Formula, Space group, Case, Theory, Remark, Result, experiment
Fm-3m NbN(100) on I-42d MgGeAs2(101), -, -, r2SCAN+rVV10 with HSE06 band edges, this method failed a lab check: a barrier's change between two metals on one substrate, electron barrier 0.803 eV; hole barrier 0.710 eV, -
monoclinic K5OsO6, C2/m, -, r2SCAN shifted to the HSE06 gap, -, theoretical onset above band gap 0.03 eV; onset of direct absorption at 10 per μm 1.49 eV; direct absorption at 589 nm 0.00 per μm; efficiency of an ideal solar cell 0.5 μm thick by direct absorption 16.9 %, -
triclinic C11H13CuN5O4, P-1, -, r2SCAN+rVV10, -, magnetic moment 0.00 μB/atom, -
monoclinic Ir2Al9, P2_1/c, Al 2p3/2 XPS peak, HSE06, -, binding energy from the Fermi level 72.81 eV, -
cubic Nb6MnGa, Pm-3, -, r2SCAN, -, shear modulus 89.8 GPa; Young's modulus 227 GPa; Poisson ratio 0.27; density 8.25 g/cm³; hydrostatic bulk modulus 162 GPa; universal anisotropy index 0.19, -
cubic V6FeIr, Pm-3, -, r2SCAN, -, bulk modulus 219 GPa, -
ZrS2Br2, -, "neutral sulfur vacancy (V_S) (site 2 of 2) in a sheet, 30-atom host supercell", r2SCAN, -, theoretical widest gap near the Fermi level 1.876 eV; theoretical gap between filled and empty levels 1.876 eV, -
monoclinic Ta4CS5, C2/m, "(100) surface plane, 14.6 Å thick layer", MS1, doubtful, work function 4.06 eV, -
orthorhombic RbKAuAs, Ama2, -, r2SCAN+rVV10, -, volume 30.3 Å³/atom, -
hexagonal Al3As2Sb, P6_3mc, "(10-10) surface plane, 3.6 Å thick layer", GW (G₀W₀@r2SCAN), -, theoretical smallest direct gap 3.530 eV, -
triclinic Rb4Sr2ZrNbO7N, P1, -, DD-RSH-CAM with spin-orbit coupling, -, theoretical excess of the least direct gap over the band gap by DD-RSH-CAM 0.00 eV, -
rhombohedral SrCdBiI, R-3m, -, HSE06, -, theoretical least direct gap 0.42 eV; theoretical band gap with spin-orbit coupling 0.00 eV, -
orthorhombic ZnZrO3, Pnma, -, optB88-vdW, -, volume 11.7 Å³/atom, -
rhombohedral YGaF6, R-3, -, HSE06+BSE, -, binding energy of the lowest direct exciton 2.138 eV; energy of the lowest bright exciton 7.462 eV; refractive index at 589 nm with excitons 1.524, -
hexagonal TeS, P6_3mc, -, PBEsol, -, density of states within about 0.2 eV of the Fermi level 0.404 states/eV per atom; mean Fermi velocity 2.879 10⁵ m/s; energy relative to the P1 structure 406.5 meV/atom, -
monoclinic Mg13Fe, C2/m, -, r2SCAN, -, mean Bader basin volume (Mg) 16.1 Å³; mean Bader basin volume (Fe) 82.0 Å³, -
hexagonal ScMg15, P-6m2, -, r2SCAN, -, states at the Fermi level per eV per atom of its element (Sc 3d) 2.00, -
tetragonal K2MnBr2F2, I4/mmm, -, r2SCAN+U, -, field gradient Vzz (F) 6.86 ×10²¹ V/m²; field gradient's asymmetry (F) 0.24, -
C8O4S2, Pca21, -, revPBE0+SOC, -, theoretical band gap 3.05 eV, -
SrCaFeNbO6, C2/c, -, HSE06, -, mean altermagnetic splitting in HSE06 0.097 eV, -
cubic CaIn7, Fm-3m, -, r2SCAN+rVV10, -, formation energy -0.20 eV/atom, -
orthorhombic SrAgAsO4, Cmcm, "silver vacancy (V_Ag), reservoirs: phases into which the host would decompose", r2SCAN with HSE06 band edges, further charges may be stable, formation energy with Fermi level in mid gap 0.30 eV, -
hexagonal SrAuIn, P-6m2, -, r2SCAN, -, states at Fermi level with spin-orbit coupling 0.52 per eV per atom, -
monoclinic LaRh2As2, C2/m, -, r2SCAN, -, theoretical band gap 0.00 eV, "LaRh2As2 (tetragonal CaBe2Ge2-type, P4/nmm): band gap 0 eV (metallic, no gap)"
Pnma SrCaSn(001) on P63mc CdSe(0001)A, -, -, r2SCAN+rVV10 with HSE06 band edges, -, valence offset (film less substrate) 1.86 eV; conduction offset (film less substrate) 1.02 eV, -
Hf2S5, Cmcm, -, r2SCAN+rVV10, -, theoretical band gap 1.04 eV, -
monoclinic Ta4W3, Cm, -, r2SCAN, -, mean Bader charge (Ta) 0.42 e; mean Bader charge (W) -0.56 e, -
double perovskite Ca2MgWO6, -, "(10-1) surface plane, O-terminated, with O beneath", r2SCAN, -, filled surface states above valence top 0.58 eV; tensile surface stress averaged over directions 0.1 N/m, -
monoclinic Sc2Rh3Ir3B4, P2/m, -, r2SCAN, -, elastic constant (C11) 398 GPa; elastic constant (C12) 194 GPa; elastic constant (C13) 143 GPa; elastic constant (C22) 396 GPa; elastic constant (C23) 200 GPa; elastic constant (C33) 408 GPa, -
Zn3BeS4, P-43m, "(310) surface, ending in Zn (out of ZnBe) over S (out of Zn2S2), ZnBe, S, ZnS2 (out of Zn2S2) and S, from the bulk band edges", HSE06, -, surface electron affinity 2.17 eV, -
nantokite (CuCl), -, single point on the r2SCAN geometry, HSE06, -, theoretical band gap 2.41 eV, band gap 3.3 eV (approximate)
tetragonal LiNb2VRh4Sb3Te, P-42m, -, r2SCAN, -, shear modulus 54 GPa; Young's modulus 142 GPa, -